{"compound": "C14 MgCo2", "space_group": "P63/mmc", "method": "r²SCAN+SOC", "spin-only magnetisation [T]": 0.95}
{"compound": "AgV2(P2O7)2", "space_group": "P-1", "method": "r²SCAN+SOC", "spin-only magnetisation [T]": 0.14}
{"compound": "MnCoB", "space_group": "Pmma", "method": "r²SCAN+SOC", "spin-only magnetisation [T]": 1.65}
{"compound": "Mn2Co2NiRhGa2", "space_group": "P-4m2", "method": "r²SCAN+SOC", "spin-only magnetisation [T]": 1.12}
{"compound": "Ni3PdPt3", "space_group": "R-3", "method": "r²SCAN+SOC", "spin-only magnetisation [T]": 0.50}
{"compound": "Ni3Pt13", "space_group": "Amm2", "method": "r²SCAN+SOC", "spin-only magnetisation [T]": 0.34}
{"compound": "CoPd3", "space_group": "Pmm2", "experiment": "CoPd3 (alloy, Fm-3m): saturation moment per atom = 0.85 μB (magnetic induction)", "method": "r²SCAN+SOC", "spin-only magnetisation [T]": 0.62}
{"compound": "Mn3SiC", "space_group": "Cmcm", "method": "r²SCAN+SOC", "spin-only magnetisation [T]": 1.58}
{"compound": "NaLiCr2Se4", "space_group": "Imma", "method": "r²SCAN+SOC", "spin-only magnetisation [T]": 0.45}
{"compound": "Fe4CuZn4", "space_group": "I4/mmm", "method": "r²SCAN+SOC", "spin-only magnetisation [T]": 1.08}
{"compound": "NaBaCrF6", "space_group": "P312", "method": "r²SCAN+SOC", "spin-only magnetisation [T]": 0.24}
{"compound": "Ni2Pd4Zn", "space_group": "C2/m", "method": "r²SCAN+SOC", "spin-only magnetisation [T]": 0.28}
{"compound": "Ta2CoAs", "space_group": "P2_1/m", "method": "r²SCAN+SOC", "spin-only magnetisation [T]": 0.14}
{"compound": "Ni3RhS6", "space_group": "R3", "method": "r²SCAN+SOC", "spin-only magnetisation [T]": 0.22}
{"compound": "HfCoSi", "space_group": "Pnma", "method": "r²SCAN+SOC", "spin-only magnetisation [T]": 0.22}
{"compound": "CoPt2", "space_group": "Cm", "method": "r²SCAN+SOC", "spin-only magnetisation [T]": 0.78}